Simulation summary

NiCr11S16 (space group C2/m) | r²SCAN | plasma frequency: 1.24 eV | rms Fermi velocity: 2.09 ×10⁵ m/s | resistivity times mean free path: 74.2 ×10⁻¹⁶ Ω m² | lowest plasma frequency: 0.63 eV | highest plasma frequency: 1.47 eV | resistivity times mean free path along best axis: 54.7 ×10⁻¹⁶ Ω m²
Ti3TaGe2Si6 (space group C222) | r²SCAN | lattice constant a: 8.359 Å | lattice constant b: 8.607 Å | lattice constant c: 4.843 Å
Mn2PtAl3 (space group Pmmm), two-up, two-down spin sequence | DFT-LDA | net magnetic moment: 0.0 μB per atom
RbNaS (space group P4/nmm), +1% uniaxial strain along [001], other dimensions held | r²SCAN | energy relative to the unstrained cell: 0.130 meV/atom | uniaxial stress, positive in tension: 0.372 GPa
Ba3Bi0.75Sb0.25N (space group P63/mmc), random alloy | HSE | calculated band gap: 1.4 eV
laitakarite (Bi4Se3), (10-10)-plane biaxial strain: -1% | r2SCAN+D3(BJ) | volume: 30 Å³ per atom [lab value: unstrained Bi4Se3 (R-3m): volume 30.08 Å³/atom (diffraction)]
UCuSn (space group P6_3/mmc), (0001)-plane biaxial strain: +3% | HSE | calculated band gap: 0.0 eV [lab value: unstrained UCuSn (CaIn2 type, P63/mmc): band gap 0 eV (a metal, no gap)]
o-silicon diphosphide (space group Pbam), N substituting for P, 4h site at (0.04, 0.88, 0.5), under the most favorable growth conditions for the defect | r2SCAN+rVV10 with HSE06 band edges | formation energy with Fermi level in mid gap: 1.14 eV
C18H17F3N2 (space group P-1) | r2SCAN+rVV10 | distance to the next valence band: 0.08 eV
Ti2PdNi3Al2 (space group P3m1) | r²SCAN (remark: doubtful: the average over energy may be far from the value at the Fermi level itself, and can even change the other way) | density of states within about 0.2 eV of the Fermi level: 0.667 states/eV per atom
Ag6PtF12 (space group R-3), (10-11) face, F termination above AgF | r²SCAN | outer atoms move out from slab middle (F): -0.11 Å
face-centered cubic actinium | r²SCAN | bulk modulus: 22 GPa
MgPdIn4 (space group Cmcm) | r²SCAN | colour CIELAB (L*): 90 | colour CIELAB (a*): -1 | colour CIELAB (b*): 0.00 | colour CIELAB (C*): 1
RuIr2Cu (space group P4/mmm) | r²SCAN | mean Bader basin volume (Ru): 12.3 Å³ | mean Bader basin volume (Ir): 15.6 Å³ | mean Bader basin volume (Cu): 10.2 Å³
Cs2Ag2TeS (space group Pmma) | DD-RSH-CAM | calculated band gap by DD-RSH-CAM: 2.32 eV
Li8Ta2O9 (space group P-1) | r²SCAN | r2SCAN gap without the coupling: 4.51 eV